We ran DFT (r2SCAN) on Dy3Al4 (space group P-4m2) and found that its second-largest principal plasma energy ħω_p as a fraction of the largest is 1, its solar absorptivity of a planar surface is 42 %, its T_vis (daylight, 200 nm thick film) is 0.00 %, its LSPR quality factor −ε′/ε″ (λ = 555 nm) is 0.01, its reflectivity R(λ = 555 nm) is 49 % and its reflectance difference between polarizations at 555 nm is 1 points.

When double perovskite Ba₂NiMoO₆ (space group Fm3̄m) is calculated with r2SCAN+U, the maximum magnetic moment on an individual atom is 1.72 μB, the saturation magnetisation μ_0M_s is 0.00 T and the energy of the lowest non-ferromagnetic order relative to the ferromagnetic state is -14 meV per magnetic atom. When it is measured, the ordered moment is 2.04 μB (for Ni, neutron powder diffraction).

We ran vdW-DF2 on aurous iodide (space group P4₂/ncm) (remark: it relaxed far from the starting structure) and found that its formation energy is -0.16 eV/atom. In the lab, it shows a formation enthalpy of 0.2 kcal/mol (298 K).

When Ag2ZrBr6 (space group R-3) is calculated with r2SCAN+rVV10, the formation energy relative to the convex hull is 6 meV/atom, the cohesive energy of the solid is 3.42 eV/atom and the ρ is 5.13 g/cm^3.

We ran r2SCAN+U on BaLaBiFeO₆ (space group Cm) and found that its saturation magnetisation μ_0M_s is 0.34 T and its electron spin polarisation at εF is -39 %.

When KCd2GaSe4 (space group I-4) is calculated with DFT (PBEsol), the lowest optical phonon frequency at Γ (imaginary shown as negative) is 26.22 1/cm.

When SrCaAs₂O₇ (space group P1̄) is calculated with DFT (r2SCAN), the static dielectric constant ε0 is 10.0.

We ran DFT (r2SCAN) on Ti₂Pd₈Au (space group C2/m) and found that its width of the energy range where the principal components of Re ε differ in sign is 0.00 eV and its avg. Im ε_inter for λ from 800 to 2500 nm is 46.

We ran an optimally tuned hybrid (PBE-based) on Ga₂GeS (space group I4̄2d) and found that its optimally tuned short-range exact-exchange fraction is 24.9 % and its WF spread Ω for the orbital used to tune the hybrid is 4.50 Å².

When TlCrSn₂Cl₈ (space group P1̄) is calculated with r2SCAN+U+rVV10, the electron DOS mass mde is 3.0 m0, the effective density of states in the conduction band at 300 K is 1.3e+20 cm⁻³, the spacing of the two lowest conduction bands in the spin channel of the CBM is 0.09 eV, the energy separation to the opposite-spin conduction band minimum is 1.02 eV, the mh* is 1.6 m0 and the valence band DOS mass is 2.1 m0.

When PtNi₅ (space group P6̄m2) (+1.5% biaxial strain in the (0001) plane) is calculated with MEAM (force field), the lowest optical phonon frequency at Γ (imaginary shown as negative) is 60.35 1/cm.

We ran r2SCAN with HSE06 band edges on a Mg_Al center in grossite monocalcium dialuminate (site 8f at 0.12 0.44 0.74) (remark: further charges may be stable) and found that its ZPL (e⁻ capture at q = 0) is 3.95 eV, its E_rel (e⁻ capture at q = 0) is 1.64 eV, its ⟨ħω⟩ (e⁻ capture, initial q = 0) is 66 meV, its lower bound on the Huang–Rhys factor S for electron capture in charge state 0 is 25.0, its classical electron capture barrier for charge state 0 is 0.82 eV and its luminescence peak if a centre of charge 0 captures an electron radiatively is 2.32 eV.